First-principles data

According to DFT-HSE06, AgGaTe2 (space group I-42d) (+2.4% shear strain between [100] and [001]) has a softest optical mode frequency at q = 0 (negative if unstable) of 33.15 cm⁻¹.
According to DFT-HSE06, rhombohedral Y2ZnPt3 (space group R-3m) (constrained to the Y2ZnNi3 lattice) has a softest optical mode frequency at q = 0 (negative if unstable) of 59.65 cm⁻¹.
At the DFT-PBEsol level, monoclinic SnZnS2 (space group C2) shows a softest optical mode frequency at q = 0 (negative if unstable) of 72.75 cm⁻¹, a relative permittivity ε_r (electronic contribution, averaged over directions) of 9.948 and a zero-frequency electronic refractive index (directional average) of 3.154.
At the DFT-HSE06 level, BaCa3Zn2 (space group P4mm) (on the lattice of BaSr3Zn2) shows a softest optical mode frequency at q = 0 (negative if unstable) of 32.83 cm⁻¹.
According to MACE-MPA-0 (machine-learned potential), cubic VSi (space group P2_13) has a softest optical mode frequency at q = 0 (negative if unstable) of 137.8 cm⁻¹.
According to DFT-PBEsol, tetragonal BSi2As (space group I-42d) has a softest optical mode frequency at q = 0 (negative if unstable) of 143.6 cm⁻¹.
At the DFT-HSE06 level, rhombohedral Ca2InIO6 (space group R3) shows a softest optical mode frequency at q = 0 (negative if unstable) of 87.99 cm⁻¹.
At the DFT-r2SCAN level, tetragonal Na2CsNbO4 (space group I-42m) (under biaxial strain of -3% in the (001) plane, other dimensions fixed) shows a softest optical mode frequency at q = 0 (negative if unstable) of 90.03 cm⁻¹, a relative permittivity ε_r (electronic contribution, averaged over directions) of 2.918, a zero-frequency electronic refractive index (directional average) of 1.708 and an optical birefringence (extraordinary minus ordinary) of 0.015.
According to DFT-PBEsol, rhombohedral InGa3Al4Sb8 (space group R3m) has a softest optical mode frequency at q = 0 (negative if unstable) of 22.61 cm⁻¹, a κ_l,avg (300 K) of 13.22 W m-1 K-1, a κ_ph(300 K) perpendicular to the c axis of 15.04 W m-1 K-1 and an average lattice thermal conductivity of the isotopically pure crystal at 300 K of 13.38 W m-1 K-1.
At the PET-OMat-S (machine-learned potential) level, LiBeP (space group P-6m2) (remark: doubtful: it relaxed to a cell whose proportions differ from the given one's by over 8%) shows a softest optical mode frequency at q = 0 (negative if unstable) of -325.3 cm⁻¹.
According to DFT-PBEsol, hexagonal CdS has a softest optical mode frequency at q = 0 (negative if unstable) of 44.08 cm⁻¹, a κ_l,avg (300 K) of 14.20 W m-1 K-1, a κ_ph(300 K) perpendicular to the c axis of 13.96 W m-1 K-1, a c-axis lattice thermal conductivity at 300 K of 14.68 W m-1 K-1 and an average lattice thermal conductivity of the isotopically pure crystal at 300 K of 14.95 W m-1 K-1. In experiments on it, the thermal conductivity is 20 W/(m K) (283 K, handbook value), the thermal conductivity is 14 W/(m K) (greenockite, in the basal plane) and the thermal conductivity is 20 W/(m K) (along c, 300 K).
At the DFT-r2SCAN level, trigonal MgZn2As2 (space group P-3m1) (constrained to the MgZn2P2 lattice) shows a softest optical mode frequency at q = 0 (negative if unstable) of 87.81 cm⁻¹.